First-principles data

[RPA@r2SCAN] B2 ScZn: formation energy per atom = -0.38 eV/atom [measured: formation enthalpy -83 kJ/mol (298 K, high-temperature direct synthesis calorimetry)]
[r²SCAN] hexagonal BaAlGe (barium aluminum germanide) (space group #187): formation energy per atom = -0.57 eV/atom
[r²SCAN] triclinic Cl₂F₄K₂Re (space group #2): formation energy per atom = -2.36 eV/atom
[r²SCAN] ScZr3Ti2 (space group P-62m): formation energy per atom = 0.06 eV/atom
[r2SCAN+rVV10] rhombohedral ordered Ba₀.₅Sr₀.₅Te₀.₅S₀.₅ (space group #160): formation energy per atom = -2.23 eV/atom
[r2SCAN+rVV10] monoclinic PbCdInBr₅ (lead cadmium indium bromide) (space group #15): formation energy per atom = -0.89 eV/atom
[GGA-PBEsol] triclinic ordered BaAg₂SnSe₀.₅S₂.₅Te (space group #1): formation energy per atom = -0.69 eV/atom
[r2SCAN+rVV10] orthorhombic ordered GeSe₀.₅S₀.₅ (space group #26): formation energy per atom = -0.24 eV/atom
[HSE] D022-Al₃Mg: formation energy per atom = 0.00 eV/atom
[DFT-LDA] monoclinic ordered In₀.₃₇₅Ga₀.₅Al₀.₁₂₅As (space group #6): formation energy per atom = -0.27 eV/atom
[r²SCAN] wittichenite (BiCu₃S₃): formation energy per atom = -0.29 eV/atom [measured: formation enthalpy -209.9 kJ/mol (298 K, EMF)]
[r²SCAN] rhombohedral Ti₂InN (titanium indium nitride) (space group #160): formation energy per atom = -1.19 eV/atom
[r²SCAN] monoclinic Zr-Rh-Ga compound Zr₂RhGa (space group #11): formation energy per atom = -0.73 eV/atom
[r²SCAN] GeNb2O5 (space group P1): formation energy per atom = -2.48 eV/atom
[MS2] triclinic Ag₂BaSe₃SnTe (space group #1) (remark: doubtful: it includes the strain energy of another functional's geometry): formation energy per atom = -0.69 eV/atom
[vdW-DF3-opt2] orthorhombic bismuth zinc oxyborate (Bi₂ZnB₂O₇) (space group #32): formation energy per atom = -1.94 eV/atom
[r²SCAN] tetragonal LiCuO (lithium copper oxide) (space group #139): formation energy per atom = -1.30 eV/atom [measured: formation enthalpy -391.1 kJ/mol, or -1.351 eV/atom (powder, 298 K, HCl solution calorimetry at room temperature)]
[r²SCAN] monoclinic ordered NaGaTe₀.₅Se₁.₅ (space group #5): formation energy per atom = -0.94 eV/atom
[WC] Al2NP (space group Pmn21): formation energy per atom = -0.78 eV/atom
[GGA-PBEsol] tetragonal Pt-Cu-Ag compound Pt₈CuAg (space group #83): formation energy per atom = -0.01 eV/atom
[r²SCAN] trigonal SrLaNi₂P₂ (strontium lanthanum nickel phosphide) (space group #164): formation energy per atom = -1.12 eV/atom
[r2SCAN+rVV10] NaSc2AsS2 (space group R-3m): formation energy per atom = -1.85 eV/atom
[HSE] Y3ScO6 (space group R-3): formation energy per atom = -3.75 eV/atom
[r2SCAN+D3(BJ)] orthorhombic GeO₈Ti₃ (space group #47): formation energy per atom = -2.96 eV/atom